PtTeSe/Mo₀.₂₅W₀.₇₅Te₂ heterobilayer by r2SCAN+rVV10 with HSE06 band edges (remark: this method failed a lab check: barrier for holes) → valence band offset (Mo₀.₂₅W₀.₇₅Te₂ relative to PtTeSe) 0.567 eV
Pm-3m RuAl(110) on R-3m Bi3Se4(0001) by r2SCAN+rVV10 → work of separation 2.00 J m-2, minimum interfacial distance 2.44 angstrom, work function of RuAl minus that of Bi₃Se₄ 0.122 eV
perovskite CaMnO₃ (Pnma) by r²SCAN → calculated density 4.64 g/cm3, ΔE vs. competing phases 5 meV per atom, cohesive energy 5.39 eV per atom
Na₂Y₂ZrSe₆ (C2/m) by r2SCAN+rVV10 → distance to the convex hull 24 meV per atom, cohesive energy 4.87 eV per atom, calculated density 4.53 g/cm3
Hg₄BeSe₅ (I4̄) by r2SCAN+rVV10 → E_form -0.35 eV per atom
Al3InP3As (Pmm2) by r2SCAN+D3(BJ)-ATM → lowest zone-centre optic mode frequency (negative when imaginary) 78.25 cm⁻¹, mean clamped-ion dielectric constant 8.027, direction-averaged n(0) 2.833
Ta₅Ga₃B (P6₃/mcm) by r²SCAN → ħω_p (intraband, unscreened) 2.86 eV, minimum unscreened plasma energy over polarizations 2.55 eV, lowest plasmon energy ħω_pl 19.96 eV, fraction of incident sunlight absorbed by an opaque specimen 46 %, visible light transmittance of a 10 nm film 19 %, hyperbolic window width 0.00 eV
Mn₂ZnN (P2₁/m) by r²SCAN → E_form -0.39 eV per atom
Zr₃ZnIn (P2₁/m) by r²SCAN → E_form -0.27 eV per atom
CaGa₂Te₄ (Cccm) by r2SCAN+rVV10 → tellurium 5p band centre (filled states only, valence band top at zero) -2.13 eV
Zr₂CI₂ (P3̄m1) by r2SCAN+rVV10 → volume per atom 22.9 Å³ per atom
C₂₄H₂₄CuN₆O₁₄S₂ (P1̄) by r2SCAN+rVV10 → m_e* (DOS) 10 m0, effective density of states in the conduction band at 300 K 8e+20 cm^-3, energy separation to the next conduction band of the same spin 0.36 eV, ΔE from CBM to opposite-spin CBM 0.38 eV, effective hole mass for density of states calculations 11 m0, VB effective density of states at 300 K 8.9e+20 cm^-3
SrLaIr2P2 (P-3m1) by HSE → lowest zone-centre optic mode frequency (negative when imaginary) 56.83 cm⁻¹
YCd₄O(BO₃)₃ (Cm), p-type conduction by r2SCAN+SOC → 600 K Seebeck coefficient when doped to 1e+18 carriers per cubic centimeter 739 μV K⁻¹, 600 K Seebeck coefficient when doped to 1e+19 carriers per cubic centimeter 540 μV K⁻¹, 600 K Seebeck coefficient when doped to 1e+20 carriers per cubic centimeter 343 μV K⁻¹, 600 K Seebeck coefficient when doped to 1e+21 carriers per cubic centimeter 156 μV K⁻¹
MnFeB₂ (Amm2) by r²SCAN → saturation magnetisation μ_0M_s 1.55 T, spin polarization at E_F -19 % [measured: MnFeB2 (alloy, Pnma): saturation moment per atom 0.6816 μB (magnetometry)]
pyrochlore La2Hf2O7 (Fd-3m) by r²SCAN → magnetic moment 0.00 μ_B/atom